Computed values

Fe3Pt2Pd (space group P4/mmm, tetragonal), (110) face, film thickness 7.6 Å
functional: r2SCAN
magnetic moment: 1.80 μB per atom

Cu2Sb-type MnAlGe (space group P4/nmm, tetragonal)
functional: HSE12
magnetic moment: 1.26 μB per atom
measured: net moment = 0.567 μB/atom (extrapolated to 0 K, by magnetisation measurements, on a single crystal)

Si3B10C (space group Cm)
functional: r²SCAN+rVV10
magnetic moment: 0.00 μB per atom

NiGa3 (space group P-3m1, trigonal)
functional: r2SCAN
magnetic moment: 0.00 μB per atom

AlSi2C2N (space group R3m)
functional: r2SCAN
magnetic moment: 0.00 μB per atom

AlTaN2 (space group P63/mmc, hexagonal)
functional: r2SCAN
magnetic moment: 0.00 μB per atom

Sr4LaFe4CrO15 (space group Cm, monoclinic)
functional: r²SCAN+U
magnetic moment: 0.00 μB per atom

Hf8CoSi3 (space group P422, tetragonal)
functional: r2SCAN
magnetic moment: 0.00 μB per atom

CuAu-I-type MnPd
functional: SOGGA
magnetic moment: 0.00 μB per atom

SnV2O6 (space group C2/m, monoclinic)
functional: r²SCAN+U
magnetic moment: 0.00 μB per atom

HfVB2 (space group Amm2, orthorhombic)
functional: r2SCAN
magnetic moment: 0.00 μB per atom

Zn3MnS4 (space group P3m1, trigonal)
functional: r2SCAN
magnetic moment: 0.00 μB per atom

Ti3VO8 (space group Immm, orthorhombic), biaxial ε_∥ = -0.75%, (100) plane
functional: r2SCAN
magnetic moment: 0.08 μB per atom

CrFCl2 (space group Immm, orthorhombic)
functional: HSE12
magnetic moment: 0.75 μB per atom

Sr2MnCl6 (space group P21/c, monoclinic)
functional: r²SCAN+U+rVV10
magnetic moment: 0.00 μB per atom

Rb2TlCu2F7 (space group I4/mmm, tetragonal)
functional: r2SCAN
magnetic moment: 0.00 μB per atom

CePuCl5 (space group P21/m, monoclinic)
functional: r²SCAN+rVV10
magnetic moment: 1.00 μB per atom

CdMnSnS4 (space group Imma, orthorhombic)
functional: r2SCAN
magnetic moment: 0.00 μB per atom

NbCo3S4 (space group P-43m, cubic)
functional: SCAN
remark: not the ground state
magnetic moment: 0.75 μB per atom

Ca2Sn3O8 (space group C2/m, monoclinic)
functional: r²SCAN+rVV10
magnetic moment: 0.00 μB per atom

Li2ErCuBr6 (space group C2, monoclinic)
functional: HSEsol
remark: 4f moments left out
magnetic moment: 0.00 μB per atom

Nb3TeI3Cl4 (space group P3m1)
functional: rev-vdW-DF2
magnetic moment: 0.00 μB per atom

VZnGa2 (space group I-4m2, tetragonal)
functional: r2SCAN
magnetic moment: 0.25 μB per atom

Cs4Ag2VPS8 (space group C2, monoclinic)
functional: HSE06
magnetic moment: 0.00 μB per atom